Simulation summary

Formula; Symmetry; System; Method; E_vac − E_CBM [eV]; expt.
ilmenite-type CuO3V(0001); R-3; Cu-terminated, with 3 O beneath, from the bulk band edges; r2SCAN; 4.12; -
Li2SeI6; R-3; sheet, 3 layers; rVV10; 4.97; -
LiYW2O8; P2/c; (011) surface, ending in half a plane of Li2O2 over O, from the bulk band edges; HSE06; 3.65; -
BeTe3Zn2(100); Imm2; 8.4 Å film; r2SCAN; 3.07; -
GeS; P4/nmm; (101) surface, ending in S over Ge, from the bulk band edges; HSE06; 3.95; GeS (Pnma): surface electron affinity = 4.11 eV (photoemission ionisation energy minus band gap)
Ba2CaO6Te(111); Fm-3m; terminated by a half-occupied layer of Ca, with Ba beneath, from the bulk band edges; HSE06; -1.05; -
MgSe4Y2(110); Fd-3m; terminated by a half-occupied layer of YSe2, with YMgSe2 beneath, from the bulk band edges; r2SCAN+rVV10; 4.44; -
post-perovskite Fe2O3; Cmcm; (011) surface, ending in O over O and O, from the bulk band edges; HSE06; 5.32; Fe2O3 (α, R-3c): surface electron affinity = 4.5 eV
Mg6S5Se(10-1); C2/m; Mg6S5Se-terminated, with Mg6S5Se beneath, from the bulk band edges; HSE06; 2.24; -
Al2AsBP2(100); I-4m2; 3.6 Å film; HSE06; 3.19; -
As4Cu6S12Zn3(11-20); R3; CuS-terminated, with CuS and S beneath, from the bulk band edges; r2SCAN; 4.25; -
CoC4N6; Pnnm; (100) surface, ending in N (out of 3 N) over half a plane of C, 2 N (out of 3 N) and Co, from the bulk band edges; HSE06; 3.76; -
MgO6V2(001); C2/c; 5.4 Å film; PBEsol; 4.64; -
Cd3Mg2S4Te(1110); I-4m2; CdS-terminated, with Mg beneath, from the bulk band edges; HSE06; 3.95; -
CuMgZnF6; P42nm; (101) surface, ending in F over Zn, F and F, from the bulk band edges; HSE06; 4.26; -
O12Y4Zr3(112); P-1; O-terminated, with O and 4 O beneath, from the bulk band edges; HSE06; 1.45; -